First-principles data

Within r2SCAN+rVV10, Ca₇LaN₃ in P3m1 is found to have a bulk modulus B of 36 GPa.
SrPtSi in P213 was studied in r2SCAN, where its imaginary part of the interband dielectric function at 3 eV equals 12 and its imaginary part of the interband dielectric function at 5 eV equals 4.7.
Within GW (G0W0@r2SCAN), CaTa₂N₄ in Cmcm is found to have a theoretical band gap of 1.13 eV.
C₄H₈Cl₂NpO₃ in C2/c was studied in r2SCAN+rVV10, where its electric field gradient Vzz at Cl equals -7.24 ×10²¹ V/m², its EFG asymmetry parameter η at the Cl site equals 0.58, its absolute value of eQV_zz/h at the chlorine nucleus equals 14.3 MHz and its highest NQR transition frequency for Cl equals 7.54 MHz.
NbS₂ in R-3m (-0.5% biaxial strain parallel to (0001)) was studied in PBEsol+DMFT, where its largest lasting magnetic moment of any d shell in the paramagnetic regime equals 0.149 Bohr magnetons, its largest unscreened (instantaneous) d-shell local moment equals 1.675 Bohr magnetons and its quasiparticle mass enhancement factor m*/mb equals 1.109.
KPmSe₂ in R-3m was studied in r2SCAN+rVV10, where its average volume per atom equals 30.0 Å^3/atom.
As measured, SnSe (alpha-SnSe, GeS type, orthorhombic Pnma) has a bulk modulus of 31.1 GPa (synchrotron powder XRD in DAC). Within PET-MAD-S 1.6 (machine-learned potential), NaCl-type SnSe is found to have a bulk modulus B of 50 GPa.
O-site C (C_{O}) in Hg₂P₂O₇·2H₂O in P-1 (atomic position 2i: 0.16, 0.76, 0.02) was studied in r2SCAN with HSE06 band edges, where its ZPL energy for electron capture by the +1 charge state equals 2.02 eV, its lattice relaxation energy for electron capture by the +1 charge state equals 1.63 eV, its average phonon energy for electron capture in charge state +1 equals 56 meV and its classical barrier for nonradiative electron capture in the +1 charge state equals 0.02 eV.
Pnma Ni2Si(001) on P2/c MgWO4(110) was studied in r2SCAN+rVV10 with HSE06 band edges (remark: this method failed a lab check: a barrier's change between two metals on one substrate), where its ΦBn equals 1.03 eV and its ΦBp equals 3.78 eV.
Within r2SCAN+U, AgScCr₂O₇ in C2 is found to have an Ag 4d orbital occupancy per atom of 9.8, a centre of gravity of the occupied Ag 4d states with respect to the Fermi energy of -2.31 eV, a Sc 3d orbital occupancy per atom of 1.1, a centre of gravity of the occupied Sc 3d states with respect to the Fermi energy of -4.71 eV, a Cr 3d orbital occupancy per atom of 3.9 and a centre of gravity of the occupied Cr 3d states with respect to the Fermi energy of -4.94 eV.
Within MACE-MPA-0 (machine-learned potential), LiRuO₃ in P2₁/m (remark: doubtful: it relaxed to a cell whose proportions differ from the given one's by over 8%) is found to have a VRH shear modulus G of 20.67 GPa, an E_Hill of 56.15 GPa, an isotropic Poisson ratio (VRH) of 0.358, a polycrystalline longitudinal sound velocity of 4.771 km/s, a polycrystalline shear wave velocity of 2.242 km/s and a θD from the mean sound velocity of 322.9 K.
Within HSE06, LiCuSnS3 in P21/m is found to have a theoretical minimum direct band gap of 1.15 eV, a theoretical SOC-corrected band gap of 1.14 eV and a theoretical smallest same-k valence-to-conduction gap with SOC of 1.14 eV.
Ca₂Ag₂Au in C2/m was studied in r2SCAN, where its Ag–Ag nearest-neighbor distance equals 2.79 Å, its dNN(Ag–Au) equals 2.79 Å, its dNN(Ca–Ag) equals 3.05 Å and its dNN(Ca–Au) equals 3.09 Å.
I-4 Ni3P(110) on Pa-3 PtAs2(100) was studied in r2SCAN+rVV10 (remark: this method failed a lab check: work of separation), where its work of separation W_sep equals 2.05 J m⁻².
TmRhSn in P-62m was studied in r2SCAN, where its ρλ product along the least favorable axis equals 24.8 ×10⁻¹⁶ Ω m².
Ti6RhPt5 in C2/m was studied in r2SCAN, where its plasma energy ħω_p equals 4.54 eV, its r.m.s. Fermi speed equals 4.47 ×10⁵ m/s, its electrical resistivity times electron MFP equals 11.5 ×10⁻¹⁶ Ω m², its smallest intraband plasma frequency equals 4.34 eV, its maximum plasma frequency equals 4.67 eV and its product of bulk resistivity and mean free path (ρ0λ) along the optimal axis equals 10.9 ×10⁻¹⁶ Ω m².
Within r2SCAN, CaHgSn in P6₃/mmc is found to have a DOS at EF of 0.17 per eV per atom.
Within HISS, a neutral Zr-on-Au antisite defect (Zr_{Au}) in Zr₆AuGa in Pm-3 (periodic cell with 32 atoms) is found to have a density of states N(E) averaged over approximately EF ± 0.4 eV of 0.769 states/eV per atom.
Sn3SSe5 in Cm was studied in r2SCAN+rVV10 (remark: doubtful: it includes the strain energy of another functional's geometry), where its formation energy equals -0.47 eV/atom.
Experimentally, InF3 (R-3c) has a cohesive energy of 4.31 eV per atom (heats of formation). Within AFQMC on cohesion (with the RPA's size correction), InF₃ in R-3c is found to have an E_coh (AFQMC) of 4.05 eV/atom and a proportion of the cohesion energy arising from correlation effects of 30.1 %.
Pt₃Zn₈ in C2/m was studied in r2SCAN, where its density of states at the Fermi level with spin-orbit coupling equals 0.22 per eV per atom and its cohesive energy with SOC equals 2.91 eV/atom.
Within r2SCAN+U, scaled to measurement, Ca₂Ge₃O₈ in C2/m (ion: Mn2+) is found to have a Mn²⁺ luminescence energy from r2SCAN+U of 2.05 eV.
An As self-interstitial (Asᵢ) in Ca₂MgAs₂ in Cmc2₁ (under the most favorable growth conditions for the defect) was studied in r2SCAN+rVV10 with HSE06 band edges (remark: further charges may be stable), where its defect formation energy with EF halfway between the VBM and CBM equals 1.99 eV.
Ca₁₁Fe₂N₁₀ in Cm was studied in HSE06, where its theoretical band gap equals 1.60 eV.
Within PBEsol, PtAgCu in P3m1 is found to have a wavenumber of the lowest-lying optical phonon at the Brillouin zone centre (negative if imaginary) of 67.27 cm-1, a basal-plane ρe-ph at 300 K of 3.274 μΩ-cm, a ρph(300 K) along c of 3.921 μΩ-cm, a λ of 0.157 and an electronic mean free path at T = 300 K of 28.35 nm.
Holes in Ga7S10 in R32 was studied in r2SCAN + SOC (remark: The holes are so heavy that they may hop rather than move in bands, which the calculation assumes), where its maximum power factor per unit relaxation time (PF/τ) at 300 K equals 5.2 ×10¹⁰ W/(m K² s), its maximum power factor per unit relaxation time (PF/τ) at 600 K equals 8.9 ×10¹⁰ W/(m K² s) and its maximum power factor per unit relaxation time (PF/τ) at 900 K equals 12 ×10¹⁰ W/(m K² s).
Within r2SCAN, Sr₃₂RhSn₁₆ in Im-3m is found to have a shear modulus μ of 18 GPa and a modulus of elasticity of 44 GPa.
amorphous B₀.₃₇Si₀.₃₇Al₀.₂₆O₁.₆₈₅ was studied in r2SCAN+rVV10 (remark: a learned potential made the glass), where its dens. equals 2.190 g/cm³, its modulus of elasticity equals 53.008 GPa, its average cation coordination number equals 3.675, its mean nearest-neighbour bond distance equals 1.586 Å and its formation energy relative to the pure elements equals -2.842 eV/atom.
Within r2SCAN, CaBe₂P₂ in P-3m1 is found to have a mean Bader effective charge QB of Ca of 1.42 e, a mean Bader effective charge QB of Be of 1.61 e and a mean Bader effective charge QB of P of -2.32 e.
Ti6Co16Si7 in Fm-3m was studied in r2SCAN, where its electric field gradient Vzz at Ti equals 2.04 ×10²¹ V/m², its EFG asymmetry parameter η at the Ti site equals 0.00, its absolute value of eQV_zz/h at the titanium nucleus equals 12.2 MHz and its highest NQR transition frequency for Ti equals 2.61 MHz.
A (010) slab of Sr₂LaTaO₆ in Pc was studied in r2SCAN, where its semilocal electron affinity χ = E_vac − EC equals 1.14 eV and its semilocal ionisation potential IP = E_vac − EV equals 5.74 eV.
RbPuF₅ in P-1 was studied in r2SCAN+U, where its energy above the convex hull equals 16 meV atom⁻¹ and its crystallographic density Dx equals 6.01 g/cm³.